We ran HSE06 on Cs₂TiSe₂S (P1̄) and found that its theoretical electronic band gap is 2.22 eV.
When Cu₂S (Pn3̄m) is calculated with r²SCAN, the V/N is 19.7 Å^3/atom. In experiments on Cu2S (P43212), the volume is 15.02 Å³/atom (diffraction).
We ran AFQMC on cohesion (against r2SCAN) on BaCa2Br6 (P-31m) and found that its AFQMC correction to the cohesive energy is 0.02 eV per atom.
When Sc7Si3 (Pnma) is calculated with r²SCAN (remark: the magnetic order is undecided), the net spin moment is 0.02 μB/atom.
We ran OFR2 on the (100) surface of CrB (Cmcm) (8.7 Å film) and found that its DOS within ~0.2 eV of E_F is 0.780 states/eV per atom.
We ran optPBE-vdW on HfTaSi (P-62m) (on the lattice of HfMoSi) and found that its DOS within ~0.2 eV of E_F is 0.908 states/eV per atom.
When RbRuF₅ (C2/c) is calculated with r²SCAN, the average Bader volume per Rb atom is 25.4 Å³, the average Bader volume per Ru atom is 10.7 Å³ and the average Bader volume per F atom is 15.4 Å³.
We ran r2SCAN + SOC on electron transport in FeSi-type OsSi (remark: The undoped crystal's own electrons and holes change the coefficient by 10 μV/K or more up to 10¹⁸ per cm³ at 300 K, up to 10²⁰ at 600 K and up to 10²¹ at 900 K, and the second set's often at heavier doping and lower temperature too. Those values, of which some even have their sign reversed, hang on the gap, and on giving electrons and holes the same relaxation time. HSE06 gives these bands a gap of 0.77 eV) and found that its maximum PF/τ at room temperature is 23 ×10¹⁰ W/(m K² s), its maximum PF/τ at 600 K is 48 ×10¹⁰ W/(m K² s) and its maximum PF/τ at 900 K is 57 ×10¹⁰ W/(m K² s).
We ran r2SCAN+rVV10 on amorphous Sb₀.₃₉Se₀.₃₉Ge₀.₂₂ (remark: a learned potential made the glass) and found that its ρ is 5.286 g/cm^3, its tensile modulus is 26.229 GPa, its mean coordination number ⟨r⟩ is 2.897, its mean nearest-neighbour bond distance is 2.637 Å and its energy of formation ΔE_f is -0.056 eV per atom.
When LaMg₆Ag₄ (P6̄m2) is calculated with r²SCAN, the 11 component of the elastic stiffness tensor in Voigt notation is 76.6 GPa, the 12 component of the elastic stiffness tensor in Voigt notation is 44.7 GPa, the 13 component of the elastic stiffness tensor in Voigt notation is 46.8 GPa, the 33 component of the elastic stiffness tensor in Voigt notation is 78.1 GPa and the 44 component of the elastic stiffness tensor in Voigt notation is 30.0 GPa.
When Zn₄(NH₂)(OH)₂F₅ (Pm) is calculated with HSE06, the theoretical direct band gap is 4.54 eV, the mass density is 3.75 g/cm^3 and the signed distance to the hull of all other phases (positive above) is 33 meV per atom.
When HgGeSe (C2/m) is calculated with HSE06 + SOC, the intrinsic carrier concentration n_i at room temperature is 2.8e+20 cm^-3, the intrinsic carrier concentration n_i at T = 600 K is 3e+20 cm^-3 and the intrinsic carrier concentration n_i at T = 900 K is 3.4e+20 cm^-3.
When TbIrSi (Pnma) is calculated with r²SCAN, the density of states at the Fermi energy is 0.36 per eV per atom.
We ran HSE06 on BaSrTi₂O₆ (C2/c) and found that its V/N is 16.7 Å^3/atom.
When Ba2YbTaO6 (Fm-3m) is calculated with r²SCAN, the E_f is -3.38 eV per atom.
We ran r²SCAN on Mg2Zr2Ag (I4/mmm) and found that its worst-axis ρ_0λ is 23.7 ×10⁻¹⁶ Ω m².
We ran r²SCAN on a (101) slab of CaMg₄Au (Pmma) (Mg-terminated, with Ca beneath) and found that its WF is 3.24 eV.
When Nb₃Co₂Rh (Cm) (at 12 gigapascals) is calculated with r²SCAN, the longest Rh–neighbour distance in the first coordination sphere is 2.857 Å and the dilatation ΔV/V is -4.816 %.
We ran r2SCAN+U+rVV10 on TiI2Cl (Amm2) and found that its m_e* is 7.90 m₀.
We ran r²SCAN on Y₂ScGa₂ (P4/mbm) and found that its imaginary part of the interband dielectric function at 3 eV is 8.1 and its imaginary part of the interband dielectric function at 5 eV is 10.
When N_{Te} in CuIn₃P₂Te₂ (P4̄m2) (Δμ at the growth limit of lowest defect ΔH_f) is calculated with r2SCAN+rVV10 with HSE06 band edges (remark: further charges may be stable), the formation energy for E_F in the middle of the band gap is 2.81 eV.
When Y₂MgZrSe₆ (P2/c) (NSP calculation) is calculated with r2SCAN+rVV10, the mass density is 4.79 g/cm^3 and the energy of cohesion is 5.10 eV per atom.
We ran r²SCAN on BaGaN (C2/m) and found that its unsigned quadrupole coupling constant (QCC) of Ga is 18.4 MHz, its Ga NQR frequency ν_NQR (highest line) is 9.21 MHz, its principal EFG component V_zz at the N site is -1.31 ×10²¹ V/m², its asymmetry parameter of the electric field gradient at N is 0.59, its unsigned quadrupole coupling constant (QCC) of N is 0.649 MHz and its N NQR frequency ν_NQR (highest line) is 0.582 MHz.
We ran r2SCAN+rVV10 on RbKPbS₂ (C2/m) and found that its ΔE_hull is 92 meV per atom, its energy of cohesion is 3.19 eV per atom, its mass density is 3.49 g/cm^3 and its DFT+SOC formation energy is -0.959 eV per atom.
When Sr₂Pt₄Al₅ (Fmmm) is calculated with r²SCAN, the modulus of elasticity in shear is 24.9 GPa, the tensile modulus is 67.8 GPa, the ν is 0.36, the mass density is 7.89 g/cm^3, the bulk modulus of elasticity is 74.9 GPa and the A_U is 2.1.
When BaPdAlSi₂ (I4̄m2) (same cell size and shape as CaPdAlSi₂) is calculated with HSE06, the DOS within ~0.2 eV of E_F is 0.204 states/eV per atom.
When CaAgTeF (P4/nmm) is calculated with r²SCAN, the E_f is -2.07 eV per atom.
We ran r²SCAN on Pb (Im-3m) (+1% uniaxial strain along [001], other dimensions held) and found that its nearest-neighbor distance averaged over all atoms is 3.440 Å, its minimum distance from Pb to its nearest neighbors is 3.440 Å and its longest Pb–neighbour distance in the first coordination sphere is 3.440 Å.
When Al₂TeSeCl₂ (Cm) is calculated with r²SCAN, the r²SCAN bandgap excluding SOC is 2.94 eV.
When Sc₂TeSe₂ (Immm) is calculated with r2SCAN+rVV10 shifted to the HSE06 gap, the refractive index along the a axis at 589 nm is 4.19, the n_b(589 nm) is 3.44 and the refractive index n_c at 589 nm is 4.10.
We ran r²SCAN on a (201̄) slab of MgB₁₂H₉ (C2/m) and found that its surface energy σ is 0.79 J m⁻².
When RbLiPr₂S₄ (Cmcm) is calculated with r2SCAN+rVV10 (remark: 4f levels left out), the ΔE_hull is 0.0 meV per atom and the mass density is 3.98 g/cm^3.